Simulation summary

C19H14F2O5 (P-1)
functional: r2SCAN+rVV10
mean C Bader volume: 9.2 Å^3
mean H Bader volume: 6.4 Å^3
mean O Bader volume: 15.1 Å^3
mean F Bader volume: 14.8 Å^3

chalcopyrite CdGeP2 (I-42d), -3% biaxial strain in the (110) plane, other dimensions held
functional: r²SCAN
lowest optical phonon frequency at Γ (imaginary shown as negative): 57.79 cm-1

Ni2Rh6Pt (C2/m)
functional: r²SCAN
mean Ni Bader volume: 10.4 Å^3
mean Rh Bader volume: 13.9 Å^3
mean Pt Bader volume: 16.0 Å^3

chalcopyrite CuGaS2 (I-42d), -1% uniaxial strain along [110]
functional: PBEsol+D3
electron band mass: 0.13 m0
experiment: unstrained CuGaS2 (I-42d): electron mass 0.13 m_e (phase-shift-difference)

Eu4CmO(BO3)3 (Cm)
functional: r²SCAN
E_above_hull: 22 meV/atom
E_coh: 6.39 eV/atom
crystal density: 6.84 g/cm^3
net magnetic moment: 21 μB per formula unit
ΔH_f (incl. SOC): -3.075 eV/atom

ordered Sc0.25Ga0.25Al0.5N (Cmmm), at 4 GPa
functional: PBEsol
lowest optical phonon frequency at Γ (imaginary shown as negative): 184.1 cm-1
isotropic average of the lattice thermal conductivity tensor at room temperature: 17.58 W/(m K)
κ_l,avg (300 K, no isotope scattering): 17.69 W/(m K)

Ta6V7 (R-3m), Cl_{i} defect
functional: r²SCAN
binding energy of a single interstitial Cl atom: -1.67 eV
volume occupied by a single inserted Cl atom: 18.0 Å^3
Cl-induced change in net cell magnetic moment (one atom added): 0.00 μB

MgV2O6 (P-1)
functional: Meep, on r2SCAN+U with the gap of HSE06
wire grid polarizer contrast ratio at 365 nm: 0.2 dB
optical transmission through the wire-grid polarizer (WGP) at 365 nm: 96 %

C4H6N3NaO6 (P21/c)
functional: r2SCAN+rVV10
E_above_hull: 153 meV/atom
E_coh: 4.70 eV/atom
crystal density: 1.80 g/cm^3

SrPd2AlSn (P4/nmm)
functional: r²SCAN
plasma energy ħω_p: 4.87 eV
v_F,rms: 5.75 ×10⁵ m/s
ρ_0λ product: 12.7 ×10⁻¹⁶ Ω m²
minimum plasma frequency: 4.14 eV
ħω_p (max): 5.20 eV
ρλ product along the best axis: 10.8 ×10⁻¹⁶ Ω m²

BaNb2O6 (Pbam)
functional: HSE06
theoretical E_g^dir: 4.62 eV
theoretical electronic band gap E_g with SOC included: 4.09 eV
experiment: BaNb2O6 (C2221): band gap 3.84 eV (powder, diffuse reflectance)

CsRbSn2O3 (C2), using the CsKSn2O3 cell parameters
functional: r²SCAN
lowest optical phonon frequency at Γ (imaginary shown as negative): 66.30 cm-1
⟨ε_∞⟩: 4.285
polarization-averaged long-wavelength refractive index: 2.070

ordered Cd0.75Hg0.25SbAs0.75P0.25 (R3m)
functional: MACE-MPA-0 (machine-learned potential)
volume per atom: 27.3 A^3/atom

LaPd5Sn2 (Immm)
functional: r²SCAN
V_zz(La): -5.56 ×10²¹ V/m²
η_Q(La): 0.98
magnitude of C_Q(La): 27.7 MHz
position of the highest-frequency peak in the lanthanum NQR spectrum: 5.32 MHz
V_zz(Sn): -24.0 ×10²¹ V/m²
η_Q(Sn): 0.10

(10-11) Pd3Se2 surface (R32)
functional: the study of adsorption in HSE06+D4 (starting from r2SCAN's structures)
carbon adsorption energy E_ads at the HSE06-D4 level: 3.65 eV
HSE06-D4 adsorption energy of CH3: 0.98 eV
HSE06-D4 adsorption energy of C relative to that of CH3: 2.67 eV

BeZnGe2As4 (I-4), Ge vacancy, site 2b at 0 0 0.5
functional: r2SCAN with HSE06 band edges
remark: further charges may be stable
number of unpaired electrons in the 0 charge state: 0.00
number of unpaired electrons in the -3 charge state: 1

NbO2 (I41/a), electrons as charge carriers
functional: r2SCAN with spin–orbit coupling
remark: The undoped crystal's own electrons and holes change the coefficient by 10 μV/K or more up to 10¹⁹ per cm³ at 600 K and up to 10²⁰ at 900 K, and the second set's often at heavier doping and lower temperature too. Those values hang on the gap, and on giving electrons and holes the same relaxation time. r2SCAN usually makes a gap too narrow. HSE06 gives these bands a gap of 1.27 eV
300 K Seebeck coefficient when doped to 1e+18 carriers per cubic centimeter: -536 μV K⁻¹
300 K Seebeck coefficient when doped to 1e+19 carriers per cubic centimeter: -343 μV K⁻¹
300 K Seebeck coefficient when doped to 1e+20 carriers per cubic centimeter: -177 μV K⁻¹
300 K Seebeck coefficient when doped to 1e+21 carriers per cubic centimeter: -59 μV K⁻¹

AlAs(001) contacted by ScPd
functional: r²SCAN
interfacial energy γ: 0.31 J m⁻²

Zr2CdC (P63/mmc)
functional: PBEsol
single-crystal elastic constant C33: 192.3 GPa
single-crystal elastic constant C44: 22.42 GPa
Hill-averaged Poisson ratio: 0.331
longitudinal wave velocity of the polycrystalline aggregate: 4.902 km/s
v_t (polycrystal): 2.462 km/s
Debye temperature from elastic constants: 314.9 K

BaAgAu2Sn (I-4m2)
functional: r²SCAN
worst-axis resistivity scaling figure of merit ρ_0 × λ: 31.7 ×10⁻¹⁶ Ω m²

CaWO4 (I41/a), F on O's site, in the growth that favours it most
functional: r2SCAN with HSE06 band edges
remark: further charges may be stable
E_form at the VBM (q = +1): -2.44 eV
E_form at the VBM (q = 0): 1.70 eV

LaBiO2Se (P21/m), at 600 kelvin
functional: r²SCAN
phonon frequency below which 50% of the heat is carried: 42 cm-1
phonon frequency below which 90% of the heat is carried: 316 cm-1

NiCu2GeP4 (Pmn21)
functional: r2SCAN+rVV10
ΔH_f: -0.09 eV/atom

Y6CoBi2 (P-62m)
functional: r2SCAN+rVV10
Fermi-level density of states: 0.55 per eV per atom

NaCuZrSe3 (Pnma)
functional: r²SCAN
hole effective mass along b: 0.35 m0
effective mass of holes in the c direction: 2.0 m0

Cs2UO4 (I4/mmm), holes
functional: r2SCAN with spin–orbit coupling
900 K Seebeck coefficient when doped to 1e+18 carriers per cubic centimeter: 711 μV K⁻¹
900 K Seebeck coefficient when doped to 1e+19 carriers per cubic centimeter: 513 μV K⁻¹
900 K Seebeck coefficient when doped to 1e+20 carriers per cubic centimeter: 319 μV K⁻¹
900 K Seebeck coefficient when doped to 1e+21 carriers per cubic centimeter: 150 μV K⁻¹

ordered Cd0.25Zn0.75Se0.75Te0.25 (P3m1), ε_[11-20] = -0.75%, uniaxial
functional: SevenNet-0 (machine-learned potential)
ΔE vs. the undeformed cell: 0.166 meV/atom
uniaxial normal stress (compression negative): -0.255 GPa

Y4Co2In5 (P2/m)
functional: r²SCAN
Y 4d electron count per atom (filled states): 2.2
occupied Y 4d band center relative to the Fermi level: -1.96 eV
Co 3d electron count per atom (filled states): 7.8
occupied Co 3d band center relative to the Fermi level: -2.00 eV
In 5s electron count per atom (filled states): 1.1
occupied In 5s band center relative to the Fermi level: -5.59 eV

Na3ErV2O8 (P21/c)
functional: r²SCAN
remark: 4f levels left out
E_above_hull: 0.0 meV/atom
crystal density: 4.09 g/cm^3

GaAl2Sb3 (Cc)
functional: r2SCAN+rVV10
crystal density: 4.68 g/cm^3
E_compound − E_competing phases: 3 meV/atom
E_coh: 3.38 eV/atom

CeTh2S3 (P-3m1)
functional: r²SCAN
net magnetization: 0.00 μ_B/atom

CaSnRuO6 (P-31c), at 300 kelvin
functional: r²SCAN
median phonon mean free path for heat conduction: 32 nm
median phonon group velocity (heat-carrying modes): 2.7 km/s
median τ_ph (heat carriers): 11 ps